Computed values

PBEsol gives B2PSb [P-4m2] (at 8 GPa) a change in volume of -5.284 %. r2SCAN+rVV10 predicts that MoSi2-type Zr2Cu has a density of 7.12 g/cm³, an energy above competing phases of -22 meV/atom, a cohesive energy of 5.49 eV/atom and a states at Fermi level of 0.52 per eV per atom. Measurements on BAs (F-43m) at ambient pressure find a volume of 13.63 Å³/atom (diffraction). r²SCAN gives cubic BAs [F-43m] (at 10 GPa) a volume of 12.9 Å³/atom. PBEsol+DMFT at 600 K gives CrSbO3 [R3m] (double counting: following, kelvin: 600) a magnetic ions' share of the states at the poorer edge of the gap by DMFT, taken as 0 if there is no gap or a wide band sets it of 71 % and a mean lasting moment of the Cr atoms by DMFT of 2.9 μB. Experiment gives CdI2 (P63mc) a smallest direct gap of 3.8 eV (at an unstated temperature, by optical reflectivity, on a single crystal) and a density of 5.67 g/cm³. HSE06+D3 gives 4H-CdI2 [P63mc] a calculated least direct gap of 3.27 eV and a density of 5.93 g/cm³. Experimentally, KMgF3 (Pm-3m) has a volume of 12.70 Å³/atom (diffraction). r²SCAN gives perovskite KMgF3 [Pm-3m] a volume of 12.6 Å³/atom. PW91 predicts that RuAl [P3m1] (on the lattice of AgAl) has a density of states within about 0.2 eV of the Fermi level of 0.709 states/eV per atom and a mean Fermi velocity of 3.029 10⁵ m/s. r²SCAN gives the iron vanadium selenide FeV2Se4 [P2/m] a largest atomic moment of 3.53 μB, a magnetisation of 0.00 T and a size of the spin polarisation at Fermi level of 88 %. SevenNet-0 (machine-learned potential) gives intermetallic Ta2IrCu [I4/mmm] (remark: without LO-TO splitting) a highest zone-center phonon of 198 cm-1. PBE gives the rubidium lutetium selenide RbLuSe2 [R-3m] (-3% uniaxial strain parallel to [0001]) an energy relative to the unstrained cell of 5.105 meV/atom and a uniaxial stress, positive in tension of -1.788 GPa. r²SCAN predicts that intermetallic Cs3SrAlSn3 [Cmc2_1] has a magnetic moment of 0.00 μB/atom. Experimentally, PbSe (Fm-3m) has a shear modulus of 25.4 GPa, a Young's modulus of 65.2 GPa (300 K, from measured sound speeds, ultrasonic pulse-echo), a C11 of 123.7 GPa (rock salt, 298 K), a C12 of 19.3 GPa (rock salt, 298 K), a C44 of 15.9 GPa (rock salt, 298 K) and a Poisson's ratio of 0.28. LDA gives rock-salt PbSe [Fm-3m] a shear modulus (Hill average) of 32.67 GPa, a Young's modulus (Hill average) of 82.71 GPa, an elastic constant C11 of 152.9 GPa, an elastic constant C12 of 11.82 GPa, an elastic constant C44 of 18.38 GPa and a Poisson's ratio (Hill average) of 0.266. r²SCAN predicts that intermetallic Y2Au5In3 [R-3m] has a formation energy of -0.63 eV/atom. r2SCAN+U gives the barium iron oxide Ba4FeO5 [P1] (remark: the magnetic order is undecided) a magnetic moment of 0.00 μB/atom. LDA predicts that a sheet of 2H-niobium disulphide [P6_3/mmc] (2 monolayers) has a cleavage energy of 0.26 J/m2. HSE06 gives lead sesquioxide (Pb2O3) [R3c] a calculated band gap of 1.22 eV. r²SCAN gives VO2F [Cc] a density of 3.47 g/cm³ and a cohesive energy of 5.45 eV/atom. a hybrid's calculation of manganese's light (HSE06 ΔSCF on r2SCAN+U's structure, scaled to measurement) predicts that MgMoO4·H2O [C2/c] has an energy of Mn²⁺'s emission of 1.47 eV. As measured, unstrained GeO2 (rutile, P42/mnm) has a band gap of 4.68 eV (10 K, optical absorption). PBE0 gives tetragonal germanium oxide (+1% biaxial (001) strain at constant perpendicular cell length) a calculated smallest direct gap of 4.106 eV. HSE06, on the structure from r2SCAN gives Na2HfF6 [P-31m] an electronic permittivity in HSE06 of 1.95. When Co2O3 (phase not stated) is measured, the density is 5.18 g/cm³ (given as specific gravity). PBE+U predicts that cobalt sesquioxide (Co2O3) [C2/m] has a density of 5.76 g/cm³ and a states at Fermi level of 0.40 per eV per atom. PBEsol+DMFT at 600 K with a fixed double counting, paramagnetic gives the scandium manganese silicide Sc3Mn2Si3 [Cmcm] (double counting: fixed, kelvin: 600) a paramagnet's gap by DMFT of 0.0 eV, a paramagnet's largest lasting local moment along one axis by DMFT of 2.2 μB and a largest instantaneous local moment along one axis by DMFT of 2.80 μB. r2SCAN, of the electrons alone, at long wavelengths gives Ga3AsO6 [Pm] a birefringence of 0.029 and a refractive index of 1.908. r2SCAN+U gives TlMn2OF5 [I222] a density of 5.43 g/cm³ and an energy above competing phases of 117 meV/atom.